Computed values

* InAlN2 (I-42d): PBEsol+D3(BJ) calculated largest energy gap near the Fermi level 1.651 eV, calculated ε(lowest unoccupied) − ε(highest occupied) 1.651 eV [expt.: Al0.5In0.5N (alloy, wurtzite, P63mc): optical gap = 2.56 eV (film, sputtered on sapphire, degenerate n-type 10^20-10^21 cm-3, Burstein-Moss shifted)]
* GeSi3O8 (Cmmm), neutral O-site vacancy (site 2 of 3), 24-atom supercell: HSE06 calculated largest energy gap near the Fermi level 4.325 eV, calculated ε(lowest unoccupied) − ε(highest occupied) 4.325 eV
* corundum-type In2O3, neutral O-site vacancy, 40-atom supercell: HSE06 calculated largest energy gap near the Fermi level 1.811 eV, calculated ε(lowest unoccupied) − ε(highest occupied) 1.811 eV [expt.: undoped In2O3 (corundum type, R-3c): band gap = 3.0 eV (approximate)]
* Ba3Ti2O7 (Fmm2), H substituting for O (site 3 of 3), sublattice concentration 1/14: r²SCAN (remark: doubtful: the moment doesn't fit the electron count, so bands are partly filled on this k-mesh) calculated largest energy gap near the Fermi level 2.314 eV, calculated ε(lowest unoccupied) − ε(highest occupied) 0.000 eV
* Hf3ZrO8 (Pmm2), neutral O-site vacancy (site 6 of 6), 24-atom supercell: PBE calculated largest energy gap near the Fermi level 2.476 eV, calculated ε(lowest unoccupied) − ε(highest occupied) 1.185 eV
* Sb4SeTe5, neutral Te-site vacancy (site 1 of 3) in a sheet, 20-atom supercell: HSE06@PBE calculated largest energy gap near the Fermi level 0.553 eV, calculated ε(lowest unoccupied) − ε(highest occupied) 0.553 eV
* PbSb2O6 (P-31m): PBEsol0 calculated largest energy gap near the Fermi level 3.740 eV, calculated ε(lowest unoccupied) − ε(highest occupied) 3.740 eV [expt.: optical gap = 3.54 eV (taking the edge as indirect, at an unstated temperature, by diffuse reflectance, on a powder)]
* S (P3221): HSE06 calculated largest energy gap near the Fermi level 3.683 eV, calculated ε(lowest unoccupied) − ε(highest occupied) 3.683 eV [expt.: S (Fddd): band gap = 2.5 eV]
* perovskite-type RbNbO3 (Amm2): PBEsol calculated largest energy gap near the Fermi level 2.143 eV, calculated ε(lowest unoccupied) − ε(highest occupied) 2.143 eV
* ScInGaAlN4 (P2/m), neutral In-on-Al antisite, 32-atom cell: PBE calculated largest energy gap near the Fermi level 1.915 eV, calculated ε(lowest unoccupied) − ε(highest occupied) 1.915 eV
* TiSiO4 (F-43m), F substituting for O, 25% F: PBEsol calculated largest energy gap near the Fermi level 3.894 eV, calculated ε(lowest unoccupied) − ε(highest occupied) 0.000 eV
* AlBN2 (P-4m2), Si substituting for N, sublattice concentration 1/16: vdW-DF-cx calculated largest energy gap near the Fermi level 1.445 eV, calculated ε(lowest unoccupied) − ε(highest occupied) 0.000 eV
* 1T-HfS2 (P-3m1): HSE06@PBE calculated largest energy gap near the Fermi level 1.751 eV, calculated ε(lowest unoccupied) − ε(highest occupied) 1.751 eV [expt.: band gap = 1.96 eV (n-type)]
* α-PbO (P4/nmm): PBE0@PBE calculated largest energy gap near the Fermi level 2.709 eV, calculated ε(lowest unoccupied) − ε(highest occupied) 2.709 eV [expt.: band gap = 1.9 eV (tetragonal alpha-PbO, optical measurement)]
* RbKH2 (R-3m): HSE06 calculated largest energy gap near the Fermi level 4.206 eV, calculated ε(lowest unoccupied) − ε(highest occupied) 4.206 eV
* CuPt-ordered Ga2PAs: HSE06@PBE calculated largest energy gap near the Fermi level 1.796 eV, calculated ε(lowest unoccupied) − ε(highest occupied) 1.796 eV [expt.: Ga2PAs (alloy, F-43m): band gap = 2.0 eV (300 K)]
* Ge2SSe, two-dimensional (2D) nanosheet: PBE calculated largest energy gap near the Fermi level 1.308 eV, calculated ε(lowest unoccupied) − ε(highest occupied) 1.308 eV
* Ge3Si3N8 (P-6), C substituting for N (next to 1 Ge and 2 Si), sublattice concentration 1/24: HSE06@PBE (remark: doubtful) calculated largest energy gap near the Fermi level 2.139 eV
* BiSb3O4Br4, Sn substituting for Sb (site 2 of 2) in a sheet, sublattice concentration 1/6: HSE03 calculated largest energy gap near the Fermi level 0.862 eV, calculated ε(lowest unoccupied) − ε(highest occupied) 0.854 eV, total spin magnetic moment of the cell 1 μ_B, largest on-site spin moment 0.173 μ_B
* MgCd4ZnS6 (P3m1), neutral S-site vacancy (site 2 of 6), 36-atom supercell: HSE06@PBE calculated largest energy gap near the Fermi level 2.475 eV, calculated ε(lowest unoccupied) − ε(highest occupied) 2.475 eV
* BN (P3m1), Be substituting for B (site 1 of 2), biaxial ε∥ = +1% on (0001), 25% Be: HSE06 (remark: doubtful: the moment doesn't fit the electron count, so bands are partly filled on this k-mesh) calculated largest energy gap near the Fermi level 2.289 eV, calculated ε(lowest unoccupied) − ε(highest occupied) 0.000 eV, total spin magnetic moment of the cell 0.673 μ_B, largest on-site spin moment 0.435 μ_B [expt.: undoped BN (hexagonal, P63/mmc): band gap = 6.4 eV (approximate)]
* Cd2ZnSeSTe (Pmm2): PBEsol calculated largest energy gap near the Fermi level 0.291 eV, calculated ε(lowest unoccupied) − ε(highest occupied) 0.291 eV
* Mo2S3Se (P-3m1), neutral S-site vacancy (site 3 of 3), 36-atom supercell: GFN1-xTB (tight binding) (remark: doubtful: it relaxed to a cell whose proportions differ from the given one's by over 8%) calculated largest energy gap near the Fermi level 0.693 eV, calculated ε(lowest unoccupied) − ε(highest occupied) 0.693 eV [expt.: Mo2S3Se (alloy, P63/mmc): optical gap = 1.79 eV (1 layer, photoluminescence)]
* Pb3Ti2SnO9 (P4mm), neutral Sn on the Pb site (8-fold site), 30-atom supercell: LAK calculated largest energy gap near the Fermi level 1.331 eV, calculated ε(lowest unoccupied) − ε(highest occupied) 1.331 eV
* Sn2S3Se (P3m1), at a (0001) biaxial strain of +1%: r²SCAN calculated largest energy gap near the Fermi level 0.993 eV, calculated ε(lowest unoccupied) − ε(highest occupied) 0.993 eV
* SnSi5C6 (P3m1): HSE06 calculated largest energy gap near the Fermi level 1.567 eV, calculated ε(lowest unoccupied) − ε(highest occupied) 1.567 eV
* Ge2Si (Pmn21), neutral Si-on-Ge antisite (next to 4 Ge), 24-atom cell: HSE06@PBE calculated largest energy gap near the Fermi level 1.169 eV, calculated ε(lowest unoccupied) − ε(highest occupied) 1.169 eV